According to r²SCAN+rVV10, Zr2TiTe4 in C2/m has a magnitude of the Ti spin magnetic moment with spin-orbit coupling of 1.14 Bohr magnetons.
At the r²SCAN+U shifted to the HSE06 gap level, AcMn$_{2}$SnO$_{6}$ in No. 1 shows a refractive index n at 52° from [010] (λ = 589 nm) of 2.07, an index of refraction at 589 nm for light polarized 12° from the c-axis of 2.35 and a principal refractive index at 589 nm (13° from a) of 2.42.
At the rev-vdW-DF2 level, Tl2TeS4 in C2/m shows a formation energy of -0.1 eV per atom.
According to WC, VPt in No. 129 has a cell volume per atom of 14 Å3/atom. When VPt (P4/mmm) is measured, the volume is 14.08 Å³/atom (diffraction).
According to DFT (r2SCAN), Ca2RhZrO6 in P21/c has an average spin moment per Rh atom including induced moments of 1 Bohr magnetons.
At the DFT (r2SCAN) level, LaIrAuGa2 in P4/nmm shows a free-carrier plasma energy without interband screening of 4.34 eV, a minimum Drude plasma frequency over polarization directions of 2.74 eV, a lowest plasmon frequency of 13.18 eV, a LSPR quality factor −ε′/ε″ (λ = 633 nm) of 0.40, an α$_{s}$ (opaque sample) of 37 % and a visible light transmittance of a 10 nm film of 29 %.
According to DFT (r2SCAN), Tl$_{2}$SnF$_{6}$ in No. 164 has an energy above the hull (EAH) of 0.0 meV atom⁻¹, a crystal binding energy relative to isolated atoms of 3.88 eV per atom, a theoretical density of 7.02 g/cc and a formation energy per atom including spin-orbit coupling of -2.416 eV per atom.
According to r²SCAN with HSE06 band edges, N on O's site in Zn4O(AsO4)2 in P21/c (site 4e at 0.28 0.18 0.15) has a FWHM at 300 K of the luminescence from electron capture by a centre of charge 0 of 0.65 eV.
According to DFT (r2SCAN), Dy$_{2}$CuGe$_{4}$O$_{12}$ in No. 2 (remark: without LO-TO splitting) has a highest-frequency Γ mode without LO–TO splitting of 885 1/cm.
According to DFT (r2SCAN), C49 zirconium disilicide(010) surface has an E$_{surf}$ of 1.8 J/m2.
At the r²SCAN+rVV10 level, CoAl(110) on a WB(112) substrate shows a work of separation W$_{sep}$ of 3.87 J/m2, an adhesion work (no more than twice the surface energy of the metal) of 3.87 J/m2, a contact angle of 64 deg and a film–substrate separation of 1.35 Å.
According to DFT (r2SCAN), HfTaCo$_{2}$ in No. 63 has a density of states at the Fermi level with spin-orbit coupling of 0.56 per eV per atom and a cohesive energy including spin-orbit coupling of 5.99 eV per atom.
According to DFT (r2SCAN), Cu3Te2S2 in C2/m has a V$_{zz}$(Te) of -57.7 ×10²¹ V/m², an electric field gradient asymmetry η at the tellurium nucleus of 0.09, a V$_{zz}$(S) of -5.48 ×10²¹ V/m², an electric field gradient asymmetry η at the sulfur nucleus of 1, an abs(C$_{Q}$) for S of 9.19 MHz and a highest pure quadrupole resonance frequency of sulfur of 5.30 MHz.
According to r²SCAN shifted to the HSE06 gap, LaAgSbF in No. 129 has a zero-frequency electronic refractive index of 4.13, a high-frequency dielectric constant of 17.1, a n at 589 nm of 4.42, a birefringence Δn at long wavelengths of 1.021, a Δn at 589 nm of 0.705 and a photon energy at which the direct absorption coefficient reaches 1 μm⁻¹ of 0.26 eV.
According to DFT (r2SCAN), Sc$_{2}$GeO$_{4}$ in No. 227 (at 12 GPa) has a cell volume per atom of 12 Å3/atom.
According to DFT (r2SCAN), MgCo$_{2}$Ga$_{3}$ in No. 63 (remark: The state that began with all its spins parallel has lost its moments, and lies 24 meV per spin above this order in r2SCAN, which is far less than parallel spins do in the model. So its spins don't follow the model, and none of these values can be relied on) has a mean-field estimate of the ordering temperature of 744 K, a Curie-Weiss temperature θ$_{CW}$ of -491 K and a spin-wave bandwidth of 654 meV.